r2SCAN meta-GGA run on CInLa (P4/nmm, tetragonal), at the lattice parameters of LaInO (remark: doubtful) finished: density of states within about 0.2 eV of the Fermi level = 0.771 states/eV per atom
r2SCAN+rVV10 run on Cl₈Ge₂MgSn (P1̄, triclinic) finished: electron mass (at 18° from [111]) = 0.55 m_e, electron mass (at 14° from [1−10]) = 2.0 m_e, electron mass (at 16° from [01−1]) = 4.0 m_e
PBEsol + spin-orbit coupling run on NaCl-type hafnium(IV) carbide finished: plasma energy = 3.3 eV, root mean square Fermi speed = 0.63 ×10⁶ m/s, coupling weighted logarithmic mean phonon energy = 38 meV, coupling weighted root mean square phonon energy = 53 meV, lambda times mean square phonon energy = 470 meV², phonon energy below which half of lambda lies = 60 meV
r2SCAN+rVV10 run on NaEu(C₂O₄)(SO₃)·3H₂O (P1̄, triclinic) finished: elastic constant (C45) = 2.5 GPa, elastic constant (C46) = -0.2 GPa, elastic constant (C56) = -5.0 GPa
r2SCAN+rVV10 with HSE06 band edges run on SrMg₂Sb₂(101̄1) [P3̄m1] on top of BeO(112̄0) [P6₃mc] finished: valence offset (film less substrate) = 5.22 eV, conduction offset (film less substrate) = -3.08 eV
HSE06 hybrid DFT run on interstitial Na at the GaAs/Ge(001) interface, 1.55 × 10¹⁴ atoms per square centimeter finished: energy relative to the main interface site (as an interstitial, in the interior of Ge) = 0.06 eV, energy relative to the main interface site (as an interstitial, in the interface) = -0.03 eV, energy relative to the main interface site (as an interstitial, in the interior of GaAs) = 0.18 eV
r2SCAN+U run on Cr₂FeNaO₈ (C2/m, monoclinic) finished: energy above hull = 0.0 meV/atom, density = 3.22 g/cm³
r2SCAN meta-GGA run on AgPt₄Si₃Sr₂ (P4̄m2, tetragonal) finished: elastic constant (C11) = 155 GPa, elastic constant (C12) = 92.2 GPa, elastic constant (C13) = 115 GPa, elastic constant (C33) = 161 GPa, elastic constant (C44) = 32.3 GPa, elastic constant (C66) = 14.1 GPa
HSE06 hybrid DFT run on KPb2LaSe4 (P2/m) finished: calculated band gap = 1.85 eV
r2SCAN meta-GGA run on Cu₈PdSc₃ (P3m1, trigonal) finished: formation energy = -0.30 eV per atom
r2SCAN meta-GGA run on Al₅₁Ca₄Cr₇ (P3̄m1, trigonal) finished: shear modulus = 57.2 GPa, Young's modulus = 139 GPa, Poisson ratio = 0.21, density = 3.07 g/cm³, hydrostatic bulk modulus = 80.9 GPa, universal anisotropy index = 0.02
r2SCAN meta-GGA run on film of a-PrTaO₄ on GaN (remark: a learned potential made the glass) finished: insulator density = 7.133 g/cm³, insulator's optical permittivity = 3.996
DFT-LDA run on yttrium monoaluminate perovskite, uniaxially strained by +2.4% along [100], zero transverse strain finished: calculated smallest direct gap = 5.557 eV
r2SCAN meta-GGA run on K₂IrBr₆ (potassium hexabromoiridate) (Fm3̄m, cubic) finished: magnon bandwidth = 147 meV
r2SCAN meta-GGA run on Bi₇O₁₈Ta₃ (P1, triclinic) finished: static dielectric constant = 74.6
GGA-PBEsol run on Ca3AlO (Pm-3m) finished: formation energy = -1.32 eV per atom
r2SCAN meta-GGA run on Ga₉Ni₁₃ (C2/m, monoclinic) finished: absorption of a small sphere in water (400 to 700 nm) = 24 μm²/μm³, absorption of a small sphere in water (700 to 1350 nm) = 4.7 μm²/μm³
r2SCAN meta-GGA run on Y₂O₂Se (yttrium oxyselenide) (P3̄m1, trigonal) finished: electronic permittivity = 5.07, ionic permittivity = 8.40, refractive index = 2.25, birefringence = 0.001, reflectance below the gap = 0.148, electronic polarisability = 11.9 Å³ per formula unit
r2SCAN meta-GGA run on Zr₀.₂₅Sc₀.₇₅B₁₂ (Fm3̄m, cubic), disordered solid solution finished: mixing energy = -1.6 meV/atom, interaction parameter = -0.114 eV per shared site, density = 3.06 g/cm³, volume above Vegard's law = -0.3 %
GGA-PBEsol run on wurtzite manganese monotelluride (remark: not the ground state) finished: density of states within about 0.2 eV of the Fermi level = 0.659 states/eV per atom, mean Fermi velocity = 1.334 10⁵ m/s, spin polarisation near the Fermi level = -72.00 %, largest spin moment on one atom = 4.285 μB [lab value: MnTe (P63/mmc): ordered moment = 4.62 μB (for Mn, at 2 K, by neutron diffraction, on a single crystal)]
HSE06 hybrid DFT run on O₈Pb₅Sr₃ (I4mm, tetragonal), at the lattice parameters of Ba₃Pb₅O₈ finished: onset of strong absorption (10 per μm) = 3.189 eV, reflectance at 589 nm = 17.51 %, refractive index at 589 nm = 2.439, extinction coefficient at 589 nm = 0.000, refractive index at 193 nm = 1.970, extinction coefficient at 193 nm = 1.569
r2SCAN meta-GGA run on AgCuO₂ (P2₁/c, monoclinic) finished: energy above hull = 25 meV/atom, cohesive energy = 3.60 eV/atom, density = 7.30 g/cm³
r2SCAN+rVV10 run on SiGe(110) [F4̄3m]/ZrMo₂O₈(001) [C2/c] finished: work of separation = 1.19 J/m², shortest distance across = 1.65 Å, interface dipole = -0.854 eV
HSE06 + spin-orbit coupling run on BLa₃O₃S₃ (P1̄, triclinic), p-type transport finished: Seebeck coefficient at 900 K (doping 1e+18 per cm³) = 689 μV/K, Seebeck coefficient at 900 K (doping 1e+19 per cm³) = 491 μV/K, Seebeck coefficient at 900 K (doping 1e+20 per cm³) = 297 μV/K, Seebeck coefficient at 900 K (doping 1e+21 per cm³) = 129 μV/K
r2SCAN meta-GGA run on LiMgCoNiGe2 (P4mm) finished: resistivity at 300 K of a square wire 8 nm wide in r2SCAN = 32.1 μΩ cm
DD-r2SCANH with spin-orbit coupling run on alpha-tricadmium diphosphide, r²SCAN-relaxed geometry finished: calculated least direct gap = 0.70 eV [lab value: band gap = 0.5 eV (tetragonal, approximate value)]
r2SCAN+rVV10 run on MnP₂S₆ (R3, rhombohedral) finished: energy above hull = 41 meV/atom, cohesive energy = 3.64 eV/atom, density = 2.73 g/cm³
HSE06 + spin-orbit coupling run on Bi₂Pd₄Sb₂Zr₃ (I4̄2m, tetragonal) finished: undoped conductivity over relaxation time (300 K) = 2.7e-05 ×10¹⁸ per Ω m s, undoped conductivity over relaxation time (600 K) = 0.019 ×10¹⁸ per Ω m s, undoped conductivity over relaxation time (900 K) = 0.23 ×10¹⁸ per Ω m s
r2SCAN meta-GGA run on CoGeU (Pnma, orthorhombic) finished: mean energy of a set of vacancies = 2.06 eV
BLYP run on AgGaHg₂S₄ (I4̄2m, tetragonal) (remark: without LO-TO splitting) finished: highest zone-center phonon frequency = 290 cm⁻¹
r2SCAN meta-GGA run on ScInO3 (R-3), (10-14) surface, ending in O over 2 O, from the bulk band edges finished: surface ionization energy = 7.48 eV
r2SCAN+rVV10 with HSE06 band edges run on PtTe₂/monolayer PtS₂ (remark: this method failed a lab check: a barrier's change between two contacts, against spectra) finished: electron barrier = 0.516 eV, hole barrier = 2.134 eV